Simulation summary

formula	space group	case	method	atomic volume [Å3/atom]	measured
NdOCl	P4/nmm	-	r²SCAN	18.6	volume 18.25 Å³/atom (diffraction)
MgNi8	I4/mmm	-	r²SCAN	11.1	-
ordered Zr0.5Ti0.5Ge2	P2/c	superlattice, 2/2 stacking	r²SCAN	17.0	-
Nb6Pd5Au	Immm	-	r²SCAN	16.3	-